Computed values

TiHfNbC3 (I4mm) by PET-OMAD-S (machine-learned potential) => elastic stiffness coefficient c$_{44}$ 136.8 GPa, Poisson's ratio (Voigt–Reuss–Hill average) 0.228, isotropic aggregate V$_P$ 7.329 km s⁻¹, polycrystalline shear wave velocity 4.350 km s⁻¹, θ$_D$ from elastic constants 643.1 K
TiV$_2$ (#194) by PET-OMAD-S (machine-learned potential) => elastic stiffness coefficient c$_{44}$ 14.93 GPa, Poisson's ratio (Voigt–Reuss–Hill average) 0.416, isotropic aggregate V$_P$ 5.543 km s⁻¹, polycrystalline shear wave velocity 2.105 km s⁻¹, θ$_D$ from elastic constants 293.0 K
ordered FrZn$_{0.5}$Cd$_{0.5}$As (#187), 2 + 2 superlattice by PET-MAD-S 1.6 (machine-learned potential) => elastic stiffness coefficient c$_{44}$ 9.88 GPa, Poisson's ratio (Voigt–Reuss–Hill average) 0.274, isotropic aggregate V$_P$ 2.883 km s⁻¹, polycrystalline shear wave velocity 1.608 km s⁻¹, θ$_D$ from elastic constants 164.0 K
V$_4$GaSiN$_2$ (#187) by PET-OMat-S (machine-learned potential) => elastic stiffness coefficient c$_{44}$ 136.1 GPa, Poisson's ratio (Voigt–Reuss–Hill average) 0.254, isotropic aggregate V$_P$ 7.385 km s⁻¹, polycrystalline shear wave velocity 4.239 km s⁻¹, θ$_D$ from elastic constants 619.9 K
PtTeO$_4$ (#82) by MACE-MPA-0 (machine-learned potential) => elastic stiffness coefficient c$_{44}$ 9.05 GPa, Poisson's ratio (Voigt–Reuss–Hill average) 0.304, isotropic aggregate V$_P$ 2.863 km s⁻¹, polycrystalline shear wave velocity 1.519 km s⁻¹, θ$_D$ from elastic constants 199.3 K
SnAg2BeSe4 (#82) by MACE-MPA-0 (machine-learned potential) => elastic stiffness coefficient c$_{44}$ 22.05 GPa, Poisson's ratio (Voigt–Reuss–Hill average) 0.346, isotropic aggregate V$_P$ 3.568 km s⁻¹, polycrystalline shear wave velocity 1.730 km s⁻¹, θ$_D$ from elastic constants 197.8 K
ordered Mg$_{0.2}$Cd$_{0.8}$S$_{0.4}$Se$_{0.6}$ (#160) by PET-OMat-S (machine-learned potential) => elastic stiffness coefficient c$_{44}$ 14.23 GPa, Poisson's ratio (Voigt–Reuss–Hill average) 0.347, isotropic aggregate V$_P$ 3.865 km s⁻¹, polycrystalline shear wave velocity 1.869 km s⁻¹, θ$_D$ from elastic constants 206.7 K
SnGe$_2$O$_6$ (#162) by SevenNet-l3i5 (machine-learned potential) => elastic stiffness coefficient c$_{44}$ 111.8 GPa, Poisson's ratio (Voigt–Reuss–Hill average) 0.260, isotropic aggregate V$_P$ 7.163 km s⁻¹, polycrystalline shear wave velocity 4.081 km s⁻¹, θ$_D$ from elastic constants 615.4 K
HfMoNb (#129) by PET-OMAD-S (machine-learned potential) => elastic stiffness coefficient c$_{44}$ 31.76 GPa, Poisson's ratio (Voigt–Reuss–Hill average) 0.368, isotropic aggregate V$_P$ 4.075 km s⁻¹, polycrystalline shear wave velocity 1.861 km s⁻¹, θ$_D$ from elastic constants 238.6 K
ordered SnS$_{0.25}$Te$_{0.75}$ (#160), on the lattice of Ge4STe3 by MACE-MPA-0 (machine-learned potential) => elastic stiffness coefficient c$_{44}$ 47.50 GPa, Poisson's ratio (Voigt–Reuss–Hill average) 0.405, isotropic aggregate V$_P$ 3.780 km s⁻¹, polycrystalline shear wave velocity 1.511 km s⁻¹, θ$_D$ from elastic constants 170.5 K
ordered In$_{0.8}$Ga$_{0.2}$P$_{0.8}$As$_{0.2}$ (#119) by PET-OMat-S (machine-learned potential) => elastic stiffness coefficient c$_{44}$ 42.49 GPa, Poisson's ratio (Voigt–Reuss–Hill average) 0.266, Vickers hardness predicted by an empirical model 4.896 GPa, isotropic aggregate V$_P$ 4.665 km s⁻¹, polycrystalline shear wave velocity 2.634 km s⁻¹, θ$_D$ from elastic constants 295.0 K
L21 TaCo$_2$Al by HSE06 hybrid DFT => elastic stiffness coefficient c$_{44}$ 156.4 GPa, largest local spin magnetic moment μ$_{spin}$ 1.373 μB, Poisson's ratio (Voigt–Reuss–Hill average) 0.234, isotropic aggregate V$_P$ 5.956 km s⁻¹, polycrystalline shear wave velocity 3.510 km s⁻¹, θ$_D$ from elastic constants 491.3 K [measured: ordered moment = 0.75 μB (for Co)]
BaGeAs (#187) by PET-MAD-S 1.6 (machine-learned potential) => elastic stiffness coefficient c$_{44}$ 25.37 GPa, Poisson's ratio (Voigt–Reuss–Hill average) 0.358
Co$_3$PtNi$_2$ (#156) by SevenNet-l3i5 (machine-learned potential) => elastic stiffness coefficient c$_{44}$ 60.22 GPa, Poisson's ratio (Voigt–Reuss–Hill average) 0.287, isotropic aggregate V$_P$ 4.525 km s⁻¹, polycrystalline shear wave velocity 2.474 km s⁻¹, θ$_D$ from elastic constants 359.8 K
NiCo2GeSi2 (P4mm) by DFT (PBEsol) => elastic stiffness coefficient c$_{44}$ -4.05 GPa, largest local spin magnetic moment μ$_{spin}$ 0.116 μB
HgMg2S2Se (R3m) by PET-OMAD-S (machine-learned potential) => elastic stiffness coefficient c$_{44}$ 14.70 GPa, Poisson's ratio (Voigt–Reuss–Hill average) 0.367, isotropic aggregate V$_P$ 4.071 km s⁻¹, polycrystalline shear wave velocity 1.866 km s⁻¹, θ$_D$ from elastic constants 215.4 K